{"formula": "CsI2", "sg": "C2/m", "xc": "PBEsol", "softest optical mode frequency at q = 0 (negative if unstable) [cm-1]": 11.97}
{"formula": "A15 Mo3Al", "sg": "Pm-3n", "measured": "band gap = 0 eV (a metal, no gap)", "xc": "HSE06", "calculated E_gap [eV]": 0.00}
{"formula": "As2GaN3", "sg": "No. 156", "xc": "r2SCAN", "remark": "without LO-TO splitting", "highest phonon wavenumber at q = 0 (without LO–TO splitting) [cm-1]": 836}
{"formula": "SmRhSn", "sg": "No. 189", "xc": "r2SCAN", "unscreened plasma frequency [eV]": 3.22, "root mean square (RMS) electron velocity on the Fermi surface [×10⁵ m/s]": 3.18, "ρ0 × λ [×10⁻¹⁶ Ω m²]": 17.9, "ωp,min [eV]": 2.73, "ħω_p (max) [eV]": 4.03, "ρλ product along the best axis [×10⁻¹⁶ Ω m²]": 11.6}
{"formula": "BiInS3", "sg": "No. 62", "case": "(103)-oriented surface, outermost layer BiS, subsurface S, 3 S, InS and BiIn, from the bulk band edges", "xc": "HSE06", "conduction band minimum below the vacuum level [eV]": 3.65}
{"formula": "Ba2IrCuO6", "sg": "No. 87", "xc": "MACE-MPA-0 (machine-learned potential)", "remark": "without LO-TO splitting", "highest phonon wavenumber at q = 0 (without LO–TO splitting) [cm-1]": 577}
{"formula": "Li2Sm2Ge3", "sg": "No. 63", "xc": "r2SCAN", "formation energy [eV atom⁻¹]": -0.79}
{"formula": "Dy2FeGa8", "sg": "No. 123", "xc": "r2SCAN", "unscreened plasma frequency [eV]": 3.72, "root mean square (RMS) electron velocity on the Fermi surface [×10⁵ m/s]": 5.52, "ρ0 × λ [×10⁻¹⁶ Ω m²]": 21.1, "ωp,min [eV]": 3.59, "ħω_p (max) [eV]": 3.79, "ρλ product along the best axis [×10⁻¹⁶ Ω m²]": 20.3}